Computed values

Formula & Space group & System & Method & Result & experiment \\
\hline
ReRuOs2 & Pmm2 & element: Ru & PBEsol, harmonic, at constant volume & PBEsol harmonic phonon heat capacity CV at 298 K 93.6 J/(mol K) & - \\
tetragonal ZrNi4P2 & P42/mnm & - & PBEsol+DMFT at 600 K with a fixed double counting & share of the density of states projected onto magnetic ions at the poorer gap edge in dynamical mean-field theory (0 if there is no gap or a wide band sets it) 0.0 %; electronic heat capacity coefficient by DMFT 19.6 mJ/(mol K²) & - \\
orthorhombic NiCoPt2O6 & Cmmm & - & harmonic phonons (r2SCAN+U, with PBEsol+U's Born charges) & ratio of upper to lower edge of the lowest phonon band gap (r2SCAN+U, 1 if no gap) 1; zero-point energy (r2SCAN+U) 76.1 meV per atom; vibrational contribution to the entropy at T = 298 K from r2SCAN with a Hubbard U correction 167 J/(mol K); harmonic lattice specific heat at T = 298 K at the r²SCAN+U level 178 J/(mol K) & - \\
hcp Ag & P63/mmc & - & DFT-PBEsol & absolute entropy at 298.15 K 41.78 J/(mol K) & Ag (native silver, Fm-3m): standard entropy 42.55 J/(mol K) (298 K) \\
hexagonal lithium iodate (LiIO3) & P63 & - & DFT-PBEsol & minimum optical phonon frequency ω_min at the Γ point (imaginary modes negative) 111.6 cm⁻¹; mean coefficient of linear thermal expansion at room temperature 29.01 ×10⁻⁶ K⁻¹; linear thermal expansion coefficient perpendicular to the c axis at room temperature 21.66 ×10⁻⁶ K⁻¹; CTE ∥ c at room temperature 43.70 ×10⁻⁶ K⁻¹; heat-capacity-weighted average of the mode Grüneisen parameters at room temperature 1.300; Cp at room temperature 100.35 J/(mol K) & linear thermal expansion coefficient 28 10⁻⁶/K (single crystal, along a), linear thermal expansion coefficient 28 10⁻⁶/K (in the basal plane, 298 K), linear thermal expansion coefficient 46.1 10⁻⁶/K (α, single crystal, along c, 295 K), heat capacity 106 J/(mol K) (hexagonal) \\
xenotime YPO4 & I41/amd & element: Y & a learned potential, harmonic, on a structure that the potential relaxed and DFT didn't & upper-to-lower edge frequency ratio of the lowest phonon band gap (machine-learning potential, 1 if no gap) 1.11; zero-point energy from a machine-learned potential 92.4 meV per atom; S_vib (298 K, MLIP) 90.6 J/(mol K); average vibrational frequency of Y from a machine-learning potential 208 cm⁻¹; MLIP-predicted per-axis RMS thermal displacement of Y atoms at 298 K 0.061 Å & standard entropy 93.84 J/(mol K) (298.15 K, experimental value quoted from Gavrichev et al. 2010) \\
rock-salt barium telluride (BaTe) & - & - & DFT-PBEsol & mean coefficient of linear thermal expansion at room temperature 14.71 ×10⁻⁶ K⁻¹; heat-capacity-weighted average of the mode Grüneisen parameters at room temperature 1.450; Cp at room temperature 50.16 J/(mol K); absolute entropy at 298.15 K 100.08 J/(mol K) & standard entropy 99.6 J/(mol K) (298 K) \\
cubic SrPb3Te4 & Pm-3m & - & PET-OMAD-S (machine-learned potential) & mean coefficient of linear thermal expansion at room temperature 21.01 ×10⁻⁶ K⁻¹; heat-capacity-weighted average of the mode Grüneisen parameters at room temperature 1.928; Cp at room temperature 204.32 J/(mol K); absolute entropy at 298.15 K 429.76 J/(mol K) & - \\
CsCl-type rubidium iodide (RbI) & Pm-3m & - & DFT-PBEsol & mean coefficient of linear thermal expansion at room temperature 53.83 ×10⁻⁶ K⁻¹; heat-capacity-weighted average of the mode Grüneisen parameters at room temperature 2.238; Cp at room temperature 54.94 J/(mol K); absolute entropy at 298.15 K 117.68 J/(mol K) & RbI (B1, Fm-3m): heat capacity 52.5 J/(mol K) (298.15 K); RbI (Fm-3m): standard entropy 118 J/(mol K) (298.15 K, evaluated compilation); RbI (NaCl structure, Fm-3m): Grüneisen parameter 1.51 (298 K, thermal expansion data); RbI (rocksalt, Fm-3m): linear thermal expansion coefficient 39 10⁻⁶/K (293 K) \\
cubic CuAuBe2 & Fm-3m & element: Au & a learned potential, harmonic, at constant volume, on a structure that the potential relaxed and DFT didn't & harmonic heat capacity at 298 K by a learned potential 86.4 J/(mol K) & - \\
rhombohedral LaGaO3 & R-3c & temperature: 300 & PET-MAD, anharmonic (SCPH), at 300 K, on a structure that the potential relaxed and DFT didn't & volume at room temperature from SCPH with a machine-learned potential 11.90 Å³ per atom; SCPH vibrational entropy S_vib at room temperature (MLIP) 112.5 J/(mol K) & volume 11.91 Å³/atom (diffraction) \\
monoclinic CsRb3Pd2C4 & Cm & - & PET-OMAD-S (machine-learned potential) & mean coefficient of linear thermal expansion at room temperature 24.51 ×10⁻⁶ K⁻¹; heat-capacity-weighted average of the mode Grüneisen parameters at room temperature 1.356; Cp at room temperature 218.4 J/(mol K); absolute entropy at 298.15 K 371.1 J/(mol K) & - \\
L11 NiCu & - & - & DFT-PBEsol & absolute entropy at 298.15 K 57.58 J/(mol K) & - \\
rhombohedral ScGaN2 & R-3m & - & DFT-PBEsol & minimum optical phonon frequency ω_min at the Γ point (imaginary modes negative) 134.7 cm⁻¹; mean coefficient of linear thermal expansion at room temperature 9.786 ×10⁻⁶ K⁻¹; linear thermal expansion coefficient perpendicular to the c axis at room temperature 9.357 ×10⁻⁶ K⁻¹; CTE ∥ c at room temperature 10.64 ×10⁻⁶ K⁻¹; heat-capacity-weighted average of the mode Grüneisen parameters at room temperature 2.053; Cp at room temperature 79.12 J/(mol K) & - \\
cubic Pb7GeS8 & P213 & - & a learned potential, harmonic, at constant volume, on a structure that the potential relaxed and DFT didn't & harmonic heat capacity at 298 K by a learned potential 381 J/(mol K) & - \\
orthorhombic Sr2Pt2Al & Immm & - & a learned potential, harmonic, on a structure that the potential relaxed and DFT didn't & upper-to-lower edge frequency ratio of the lowest phonon band gap (machine-learning potential, 1 if no gap) 1.12; zero-point energy from a machine-learned potential 24.5 meV per atom; S_vib (298 K, MLIP) 200.5 J/(mol K) & - \\
trigonal Pb2CdS3 & P-3m1 & - & DFT-PBEsol & absolute entropy at 298.15 K 255.00 J/(mol K) & - \\
monoclinic YBC & C2/m & - & a learned potential, harmonic, at constant volume, on a structure that the potential relaxed and DFT didn't & harmonic heat capacity at 298 K by a learned potential 52.8 J/(mol K) & - \\
hexagonal CaGaSi & P-6m2 & - & PBEsol with the coupling to phonons & Sommerfeld constant γ 5.24 mJ/(mol K²) & CaGaSi (phase not stated): Sommerfeld coefficient 3.9 mJ/(mol K²) \\
Re6BeB2 & Pbcn & - & r2SCAN, harmonic, at constant volume & CV(298 K) from r2SCAN harmonic phonons 189.0 J/(mol K) & - \\
tetragonal MoGaB & I41/amd & - & PBEsol, quasi-harmonic to first order, at constant pressure, with the electrons' part, if any & isobaric heat capacity Cp at room temperature (PBEsol) 62.1 J/(mol K) & - \\
rock-salt ScSe & Fm-3m & - & PET-OMAD-S (machine-learned potential) & mean coefficient of linear thermal expansion at room temperature 10.24 ×10⁻⁶ K⁻¹; heat-capacity-weighted average of the mode Grüneisen parameters at room temperature 1.481; Cp at room temperature 47.54 J/(mol K); absolute entropy at 298.15 K 64.02 J/(mol K) & - \\
rhombohedral strontium nitride bromide (Sr2NBr) & R-3m & - & PET-OMAD-S (machine-learned potential) & mean coefficient of linear thermal expansion at room temperature 17.89 ×10⁻⁶ K⁻¹; heat-capacity-weighted average of the mode Grüneisen parameters at room temperature 1.573; Cp at room temperature 96.08 J/(mol K); absolute entropy at 298.15 K 144.16 J/(mol K) & - \\
cubic magnesium oxide (MgO) & Fm-3m & - & DFT-PBEsol & mean coefficient of linear thermal expansion at room temperature 10.73 ×10⁻⁶ K⁻¹; heat-capacity-weighted average of the mode Grüneisen parameters at room temperature 1.570; Cp at room temperature 37.70 J/(mol K); absolute entropy at 298.15 K 27.48 J/(mol K) & linear thermal expansion coefficient 13.5 10⁻⁶/K (average), Grüneisen parameter 1.6 (polycrystal, 99.95% dense, 307.75 K, from volume expansion), heat capacity 37.8 J/(mol K) (periclase, 298 K), standard entropy 26.94 J/(mol K) (298.15 K) \\